- Y2Rh3ZnSi4 in P-4m2, tetragonal: DFT (r2SCAN) energy above hull 73 meV/atom, cohesive energy 5.42 eV/atom, states at Fermi level 0.47 per eV per atom, unenhanced Sommerfeld coefficient 11.2 mJ/(mol K²), density 6.64 g/cm³
- MgAuIn in F-43m: PET-OMAD-S (machine-learned potential) lowest optical phonon at the zone centre (negative if imaginary) 126.2 cm⁻¹, mean linear thermal expansion coefficient at 300 K 20.28 10⁻⁶/K, mean Grüneisen parameter at 300 K 2.240, heat capacity at constant pressure at 300 K 74.91 J/(mol K), entropy at 298.15 K 120.93 J/(mol K)
- HgO in I4/mmm: DFT (r2SCAN) energy above hull 163 meV/atom, cohesive energy 1.89 eV/atom, states at Fermi level 0.22 per eV per atom, unenhanced Sommerfeld coefficient 1.04 mJ/(mol K²), density 12.54 g/cm³, formation energy with spin-orbit coupling -0.223 eV/atom; vs lab value: HgO (Pnma): cohesive energy = 401.32 kJ/mol (enthalpy of atomisation at 298.15 K); HgO (montroydite, Pnma): density = 11.1 g/cm³; HgO (red, Pnma): formation enthalpy = -90.8 kJ/mol (298.15 K)
- C7H5N in Pc, monoclinic: r²SCAN+rVV10 isochoric heat capacity (50 K) 32 J/(mol K), isochoric heat capacity (100 K) 56 J/(mol K), isochoric heat capacity (200 K) 88 J/(mol K), isochoric heat capacity (298 K) 122 J/(mol K), isochoric heat capacity (600 K) 203 J/(mol K), isochoric heat capacity (1000 K) 254 J/(mol K)
- W3P in I-42m: DFT (r2SCAN) energy above hull 104 meV/atom, cohesive energy 6.93 eV/atom, states at Fermi level 0.57 per eV per atom, unenhanced Sommerfeld coefficient 5.36 mJ/(mol K²), density 16.63 g/cm³, formation energy with spin-orbit coupling -0.086 eV/atom
- Ba6Te5S in C2/m, monoclinic: r²SCAN+rVV10 isochoric heat capacity (50 K) 181 J/(mol K), isochoric heat capacity (100 K) 259 J/(mol K), isochoric heat capacity (200 K) 288 J/(mol K), isochoric heat capacity (298 K) 294 J/(mol K), isochoric heat capacity (600 K) 298 J/(mol K), isochoric heat capacity (1000 K) 299 J/(mol K)
- BiNiIn2O6 in R3, rhombohedral: r²SCAN+U vibrational entropy (50 K) 17 J/(mol K), vibrational entropy (100 K) 60 J/(mol K), vibrational entropy (200 K) 152 J/(mol K), vibrational entropy (298 K) 228 J/(mol K), vibrational entropy (600 K) 386 J/(mol K), vibrational entropy (1000 K) 509 J/(mol K)
- ScMg2Ag8 in C2/m, monoclinic: DFT (r2SCAN) energy above hull 24 meV/atom, cohesive energy 2.91 eV/atom, states at Fermi level 0.31 per eV per atom, unenhanced Sommerfeld coefficient 8.1 mJ/(mol K²), density 8.15 g/cm³
- TiCo2Al2 in I4/mmm, tetragonal: PBEsol+DMFT electronic heat capacity coefficient γ 34.535 mJ/(mol K²)
- ZrO2 in P42/nmc, tetragonal, at 15 GPa: DFT (r2SCAN) entropy at 298.15 K 47.61 J/(mol K); vs lab value: ZrO2 (phase not stated) at ambient pressure: standard entropy = 12.03 cal/(mol K) (298 K)
- Y4AlSe2 in Cmcm, orthorhombic: r²SCAN+rVV10 energy above hull 34 meV/atom, cohesive energy 5.09 eV/atom, states at Fermi level 0.64 per eV per atom, unenhanced Sommerfeld coefficient 10.50 mJ/(mol K²), density 4.90 g/cm³
- Ni5Ge(100) slab in C2/m, monoclinic, 3.7 Å film: PBEsol+DMFT electronic heat capacity coefficient γ 106.32 mJ/(mol K²)
- Hf4ZrCo5 in P4/mmm, tetragonal: PBEsol+DMFT electronic heat capacity coefficient γ 41.70 mJ/(mol K²)
- rock salt LaP in Fm-3m, cubic: PET-OMAD-S (machine-learned potential) mean linear thermal expansion coefficient at 300 K 16.39 10⁻⁶/K, mean Grüneisen parameter at 300 K 2.285, heat capacity at constant pressure at 300 K 49.52 J/(mol K), entropy at 298.15 K 77.02 J/(mol K); vs lab value: heat capacity = 44.36 J/(mol K) (single crystal, 300 K, relaxation calorimetry)
- TaW14Mo in Cmmm, orthorhombic: DFT (r2SCAN) energy above hull 4 meV/atom, cohesive energy 7.85 eV/atom, states at Fermi level 0.35 per eV per atom, unenhanced Sommerfeld coefficient 13.0 mJ/(mol K²), density 18.5 g/cm³, formation energy with spin-orbit coupling -0.030 eV/atom
- MnPt7Ge2Bi2 in I4/mmm, tetragonal: DFT (r2SCAN) energy above hull 50 meV/atom, cohesive energy 4.99 eV/atom, states at Fermi level 0.49 per eV per atom, unenhanced Sommerfeld coefficient 13.9 mJ/(mol K²), density 14.07 g/cm³, formation energy with spin-orbit coupling -0.333 eV/atom
- Er3O2F5 in Pnma, orthorhombic: DFT (r2SCAN) isochoric heat capacity (50 K) 38 J/(mol K), isochoric heat capacity (100 K) 99 J/(mol K), isochoric heat capacity (200 K) 175 J/(mol K), isochoric heat capacity (298 K) 209 J/(mol K), isochoric heat capacity (600 K) 238 J/(mol K), isochoric heat capacity (1000 K) 245 J/(mol K)
- NiAuF in Cmc21: DFT (r2SCAN) energy above hull 277 meV/atom, cohesive energy 3.84 eV/atom, states at Fermi level 0.31 per eV per atom, unenhanced Sommerfeld coefficient 2.22 mJ/(mol K²), density 10.33 g/cm³, formation energy with spin-orbit coupling -0.852 eV/atom
- KNb(PO4)2 in C2/c, monoclinic: DFT (r2SCAN) vibrational entropy (50 K) 22 J/(mol K), vibrational entropy (100 K) 64 J/(mol K), vibrational entropy (200 K) 148 J/(mol K), vibrational entropy (298 K) 218 J/(mol K), vibrational entropy (600 K) 380 J/(mol K), vibrational entropy (1000 K) 521 J/(mol K)
- Y3Fe4Ga4 in I-43m, cubic: PBEsol+DMFT electronic heat capacity coefficient γ 52.89 mJ/(mol K²)
- NdMo6Se8 in R-3, rhombohedral: DFT (r2SCAN) energy above hull 0.0 meV/atom, states at Fermi level 0.55 per eV per atom, unenhanced Sommerfeld coefficient 19.4 mJ/(mol K²), density 7.12 g/cm³
- Mg2ScCrO6 in C2/m: PBEsol+DMFT electronic heat capacity coefficient γ 35.96 mJ/(mol K²)
- Ti4P3 in I-43d, cubic: DFT (r2SCAN) energy above hull 39 meV/atom, cohesive energy 5.37 eV/atom, states at Fermi level 0.62 per eV per atom, unenhanced Sommerfeld coefficient 10.22 mJ/(mol K²), density 4.64 g/cm³; vs lab value: density = 4.615 g/cm³ (X-ray)
- CaCo6Ga6 in Immm, orthorhombic: DFT (r2SCAN) energy above hull 12 meV/atom, cohesive energy 3.89 eV/atom, states at Fermi level 0.42 per eV per atom, unenhanced Sommerfeld coefficient 12.9 mJ/(mol K²), density 7.50 g/cm³
- LaIrGe in I41md, tetragonal: DFT (r2SCAN) energy above hull 6 meV/atom, cohesive energy 5.92 eV/atom, states at Fermi level 0.38 per eV per atom, unenhanced Sommerfeld coefficient 2.70 mJ/(mol K²), density 9.85 g/cm³, formation energy with spin-orbit coupling -0.930 eV/atom
- Sr2Ir3CuSn4 in P-4m2: DFT (r2SCAN) energy above hull 45 meV/atom, cohesive energy 4.65 eV/atom, states at Fermi level 0.60 per eV per atom, unenhanced Sommerfeld coefficient 14.1 mJ/(mol K²), density 9.56 g/cm³, formation energy with spin-orbit coupling -0.447 eV/atom
- ScZr3Co8 in R3m, rhombohedral: DFT (r2SCAN) energy above hull 23 meV/atom, cohesive energy 5.14 eV/atom, states at Fermi level 0.61 per eV per atom, unenhanced Sommerfeld coefficient 17.3 mJ/(mol K²), density 7.90 g/cm³
- FeCoPd2P2 in P-4m2, tetragonal: DFT (r2SCAN) energy above hull 19 meV/atom, cohesive energy 4.53 eV/atom, states at Fermi level 0.50 per eV per atom, unenhanced Sommerfeld coefficient 7.14 mJ/(mol K²), density 8.61 g/cm³
- Mn2N in P63/mmc, hexagonal: PBEsol+DMFT electronic heat capacity coefficient γ 9.648 mJ/(mol K²)
- Hf2TaAlC4 in Pmmm: PET-OMAD-S (machine-learned potential) lowest optical phonon at the zone centre (negative if imaginary) 94.11 cm⁻¹, mean linear thermal expansion coefficient at 300 K 7.253 10⁻⁶/K, mean Grüneisen parameter at 300 K 1.912, heat capacity at constant pressure at 300 K 151.84 J/(mol K), entropy at 298.15 K 156.72 J/(mol K)
- hcp Ru in P63/mmc: DFT-PBEsol lowest optical phonon at the zone centre (negative if imaginary) 196.2 cm⁻¹, mean linear thermal expansion coefficient at 300 K 5.826 10⁻⁶/K, thermal expansion coefficient across the c axis at 300 K 5.247 10⁻⁶/K, thermal expansion coefficient along the c axis at 300 K 6.983 10⁻⁶/K, mean Grüneisen parameter at 300 K 2.089, heat capacity at constant pressure at 300 K 23.78 J/(mol K); vs lab value: linear thermal expansion coefficient = 6.4 10⁻⁶/K (298 K), linear thermal expansion coefficient = 6.7 10⁻⁶/K (hcp, in the basal plane, 300 K), linear thermal expansion coefficient = 8.7 10⁻⁶/K (along c, 300 K), heat capacity = 24.06 J/(mol K) (hcp, 298 K)
- CrFe5Al2 in I4/mmm, tetragonal: DFT (r2SCAN) energy above hull 179 meV/atom, cohesive energy 4.25 eV/atom, states at Fermi level 0.60 per eV per atom, unenhanced Sommerfeld coefficient 11.20 mJ/(mol K²), density 6.39 g/cm³